DFT results

VWCr₂ (space group Cmme, No. 67) was studied in r²SCAN, where its site magnetic moment (max.) equals 2.69 Bohr magnetons, its magnetisation μ0M equals 0.00 T and its abs(P(EF)) equals 0.00 %.
BaAg₂SiSe₄ (space group I222, No. 23) was studied in r2SCAN and r2SCAN+rVV10 (remark: signs depend on the cell's orientation), where its electronic contribution to the Pockels coefficient r41 equals -0.86 pm/V, its electronic contribution to the Pockels coefficient r52 equals -0.81 pm/V and its electronic contribution to the Pockels coefficient r63 equals -0.73 pm/V.
Ni₆IrZn₅ (space group Immm, No. 71) was studied in r²SCAN, where its interband ε2 at 3 eV equals 10 and its interband ε2 at 5 eV equals 8.7.
Within r2SCAN+U, CuCrF₆ (space group R-3, No. 148) is found to have an rms thermal displacement of Cu atoms parallel to c at 298 K of 0.068 Å, a u_rms,⊥c(Cu, 298 K) of 0.076 Å, an rms thermal displacement of Cr atoms parallel to c at 298 K of 0.067 Å, a u_rms,⊥c(Cr, 298 K) of 0.075 Å, an rms thermal displacement of F atoms parallel to c at 298 K of 0.100 Å and a u_rms,⊥c(F, 298 K) of 0.097 Å.
a pyrochlore lanthanum hafnate(110) slab (outermost layer half a plane of LaHf, subsurface 2 O) was studied in r²SCAN, where its occupied surface-state level above the bulk VBM equals 0.36 eV, its offset of the empty surface band minimum below the bulk CBM equals 2.68 eV and its direction-averaged surface stress (tensile positive) equals -1.3 N/m.
Within r²SCAN, CaPt₄B (space group P6/mmm, No. 191) is found to have a theoretical density of 14.2 g/cc.
rubidium manganate (Rb₂MnO₄) (space group Pnma, No. 62) was studied in r2SCAN+U shifted to the HSE06 gap, where its RI (long-wavelength limit) equals 1.84, its clamped-ion dielectric permittivity ε(∞) equals 3.40, its n at 589 nm equals 2.01, its long-wavelength birefringence equals 0.036, its refractive-index anisotropy at 589 nm equals 0.108 and its direct optical absorption onset E_onset at 1 μm⁻¹ equals 2.09 eV.
Within r²SCAN, nickel disilicide (NiSi₂) (space group Cmce, No. 64) is found to have a volume-specific absorption cross-section σ_abs/V of a small sphere in H₂O (400–700 nm) of 10 μm²/μm³ and a volume-specific absorption cross-section σ_abs/V of a small sphere in H₂O (700–1350 nm) of 5.5 μm²/μm³.
Within r²SCAN, Sr₃CaRe₂N₆ (space group P-3m1, No. 164) is found to have an electric field gradient Vzz at Ca of -3.48 ×10²¹ V/m², an asymmetry parameter η of the Ca EFG tensor of 0.00, a Ca NQCC (absolute value) of 3.44 MHz, a highest Ca NQR frequency of 0.736 MHz, an electric field gradient Vzz at Re of 60.6 ×10²¹ V/m² and an asymmetry parameter η of the Re EFG tensor of 0.00.
CaScAlSiO6 (space group C2) (at 600 K) was studied in r²SCAN, where its 3rd-order/2nd-order force ratio in percent for thermal displacements with classical statistics equals 19, its percent of heat-carrying phonon scattering due to four-phonon processes equals 14 and its percentage of lattice thermal conductivity from wave-like tunnelling equals 28.
Sb on the Pd site in Cu3Au-type PdCu₃ (1/8 substitution) was studied in SOGGA, where its substitutional energy equals 0.22 eV.
Within r2SCAN + SOC, CrPd₁₄As (space group Amm2, No. 38) is found to have a magneto-crystalline anisotropy energy density K_MCA of 0.13 MJ/m³ and a spin magnetisation of 0.12 T.
ScRh3 (space group Pm-3m) was studied in r²SCAN (remark: metallic, and in good metals electrons carry most of the heat), where its κe (Wiedemann–Franz, 300 K) equals 52 W/(m K), its ratio of bulk to shear moduli (K/G) equals 2.23, its longitudinal sound velocity equals 5.74 km s⁻¹, its transverse acoustic velocity equals 3.04 km s⁻¹, its average sound velocity equals 3.40 km s⁻¹, its Debye temperature equals 412 K and its minimum lattice thermal conductivity κ_min equals 1.1 W/(m K).
Pd₆GeSi₂ (space group P-62m, No. 189) was studied in SevenNet-0 (machine-learned potential) (remark: doubtful: it relaxed to a cell whose proportions differ from the given one's by over 8%), where its K0 equals 157 GPa.
Ta₃AsP₆O₂₄ (space group R3, No. 146) was studied in r²SCAN, where its K0 equals 55 GPa.
Within r²SCAN, GaAlSn (space group F-43m) is found to have a number of electrons in occupied 4s states per Ga atom of 1.4, an EF-referenced center of mass of the occupied Ga 4s partial DOS of -5.17 eV, a number of electrons in occupied 4p states per Ga atom of 1.7, an EF-referenced center of mass of the occupied Ga 4p partial DOS of -3.96 eV, a number of electrons in occupied 3p states per Al atom of 2.1 and an EF-referenced center of mass of the occupied Al 3p partial DOS of -4.52 eV.
Within HISS, magnesium metavanadate (MgV₂O₆) (space group Amm2, No. 38) is found to have a calculated energy gap of 4.65 eV.
Within r2SCAN+U, La4Co3O10 (space group Fmm2) is found to have a single-crystal elastic constant C44 of 83.1 GPa, a single-crystal elastic constant C55 of 111 GPa and a single-crystal elastic constant C66 of 81.4 GPa.
Within r2SCAN+rVV10, BaLaCuS3 (space group Pnma) is found to have a calculated energy gap of 1.44 eV.
LiZrBi (space group P4/nmm, No. 129) was studied in r²SCAN, where its lowest optical phonon frequency at Γ (imaginary shown as negative) equals 68.86 cm^-1.
Within HSE06, a FrRbCu₂Te₂(010) slab (space group Cm, No. 8) (4.3-Å-thick slab) is found to have a surface energy per unit area of 0.34 J/m^2.
Within r²SCAN, Cu6SnWSe8 (space group F-43m) is found to have an electric field gradient Vzz at Cu of 5.96 ×10²¹ V/m², an asymmetry parameter η of the Cu EFG tensor of 0.75, a Cu NQCC (absolute value) of 31.7 MHz, a highest Cu NQR frequency of 17.3 MHz, an electric field gradient Vzz at Sn of 0.00 ×10²¹ V/m² and an electric field gradient Vzz at W of 0.00 ×10²¹ V/m².
BaCuSiTe₃ (space group Pc, No. 7) was studied in r2SCAN+rVV10, where its heat of formation equals -0.79 eV/atom.
Within r²SCAN, ZrCuIn₂ (space group P4/mmm, No. 123) is found to have a number of electrons in occupied 5p states per In atom of 2.3 and an EF-referenced center of mass of the occupied In 5p partial DOS of -3.15 eV.
Within r²SCAN, RbAg₂PSeS₃ (space group Cm, No. 8) is found to have an electric field gradient Vzz at P of -0.46 ×10²¹ V/m², an asymmetry parameter η of the P EFG tensor of 0.94, an electric field gradient Vzz at Se of 43.6 ×10²¹ V/m² and an asymmetry parameter η of the Se EFG tensor of 0.55.
MoBO3 (space group R-3c) was studied in r2SCANh, where its net magnetic moment μ equals 0.00 Bohr magnetons per atom.
Within r2SCAN+rVV10 shifted to the HSE06 gap, rhodium(III) bromide (RhBr₃) (space group C2/m, No. 12) is found to have a calculated absorption onset energy minus bandgap of 0.20 eV, a direct optical absorption onset E_onset at 10 μm⁻¹ of 2.88 eV, an α_direct at λ = 589 nm of 0.00 per μm and a theoretical maximum power conversion efficiency of a 0.5 μm thick solar cell from direct absorption of 8.0 %.
amorphous Si68Ca20B12 oxynitride with 60% N was studied in r2SCAN+rVV10 (remark: a learned potential made the glass), where its harmonic specific heat at 500 K equals 0.950 kJ/(kg K) and its harmonic specific heat at 600 K equals 1.01 kJ/(kg K).
Within r2SCAN+U shifted to the HSE06 gap, Ag3MnF7 (space group Cm) is found to have a refractive index n along [010] at λ = 589 nm of 0.35, a n(589 nm) nearly ⊥ bc of 1.54 and a refractive index at 589 nm at 5° to the c axis of 1.94.
Measurements on As2Te3 (C2/m) find a transverse speed of sound of 1 km/s (single crystal) and a Debye temperature of 179 K (polycrystal, calorimetric, low-temperature specific heat). Measurements on As2Te3 (amorphous) find a longitudinal speed of sound of 1.6 km/s (295 K, stress wave across film thickness, picosecond pump-probe). Within r2SCAN+rVV10, β′-arsenic telluride is found to have a ratio of bulk to shear moduli (K/G) of 1.25, a longitudinal sound velocity of 2.91 km s⁻¹, a transverse acoustic velocity of 1.81 km s⁻¹, an average sound velocity of 1.99 km s⁻¹, a Debye temperature of 194 K and a minimum lattice thermal conductivity κ_min of 0.39 W/(m K).
a TaNb₅(010) slab (space group Cmmm, No. 65) (outermost layer 2 Nb, subsurface TaNb) was studied in r²SCAN, where its direction-averaged surface stress (tensile positive) equals 1.2 N/m.
huntite-type thulium aluminum borate was studied in r²SCAN, where its rms thermal displacement of Tm atoms parallel to c at 298 K equals 0.069 Å, its u_rms,⊥c(Tm, 298 K) equals 0.072 Å, its rms thermal displacement of Al atoms parallel to c at 298 K equals 0.061 Å, its u_rms,⊥c(Al, 298 K) equals 0.057 Å, its rms thermal displacement of B atoms parallel to c at 298 K equals 0.070 Å and its u_rms,⊥c(B, 298 K) equals 0.059 Å.